Calculated properties

formula & symmetry & system & measured & theory & remark & result \\
\hline
RuTi on amorphous HfO2 & - & - & - & r2SCAN & a learned potential made the glass; this method failed a lab check: effective work function on HfO₂ & effective work function 3.850 eV \\
Sc8CAs3Se4 & R-3m & - & - & r2SCAN & - & colour CIELAB (L*) 65; colour CIELAB (a*) -3; colour CIELAB (b*) 0.00; colour CIELAB (C*) 3 \\
V2MoGe2 & P4/mbm, no. 127 & +1% (110) biaxial strain & - & PBEsol & - & volume 14.3 Å³/atom \\
TiNbNi2Cu & Ama2 & - & - & PBEsol & - & energy of formation -0.19 eV/atom \\
Mg3Pt2In & P4/mmm & - & - & r2SCAN & - & lowest optical phonon at the zone centre (negative if imaginary) 49.43 cm⁻¹ \\
palladium monosilicide & P4/nmm, no. 129 & - & PdSi (Pnma): volume 14.65 Å³/atom (diffraction) & MS1 & - & volume 14.0 Å³/atom \\
Ca2Si5N8 & Cc & - & - & r2SCAN & - & specific heat at 300 K 0.679 J/(g K) \\
scandium arsenate & Cmcm, no. 63 & - & - & r2SCAN & - & bulk modulus 87 GPa \\
CuHg2GaS4 & I-4 & - & - & vdW-DF-cx & doubtful: the gap is so narrow that the bands may be crossed or inverted & calculated band gap 0.04 eV \\
PbF2(110) covered by Tl(0001) & - & - & - & r2SCAN+rVV10 & - & spacing 3.04 Å \\
ScAg4Zn5 & P4/mmm, no. 123 & - & - & r2SCAN & - & volume 16.1 Å³/atom \\
ZrVO4 & P2/c & u: 9.0, double counting: following, bands: pbesol, kelvin: 600 & - & PBEsol+DMFT at 600 K with U = 9 eV & - & magnetic ions' share of the states at the poorer edge of the gap by DMFT, taken as 0 if there is no gap or a wide band sets it 81 % \\
C4H11AuBIN2 & P-1, no. 2 & - & - & r2SCAN+rVV10 & - & nearest neighbours (H–C) 1.09 Å; nearest neighbours (N–C) 1.16 Å; nearest neighbours (H–B) 1.21 Å; nearest neighbours (Au–C) 1.97 Å; nearest neighbours (Au–I) 2.58 Å \\
Ca5Pt2Ga & I4/mcm, no. 140 & - & - & r2SCAN & - & unscreened plasma energy of free electrons 2.11 eV; least unscreened plasma energy over polarisations 2.00 eV; lowest plasmon 10.16 eV; plasmonic quality −ε1/ε2 at 633 nm 0.39; sunlight absorbed by an opaque piece 42 %; daylight through a 10 nm film 34 % \\
Ba2IrCu & R3m, no. 160 & - & - & PBEsol & - & density of states within about 0.4 eV of the Fermi level 0.669 states/eV per atom \\
Pd2CoNiSb8 & P-1 & - & - & PBEsol & - & density of states within about 0.4 eV of the Fermi level 0.463 states/eV per atom \\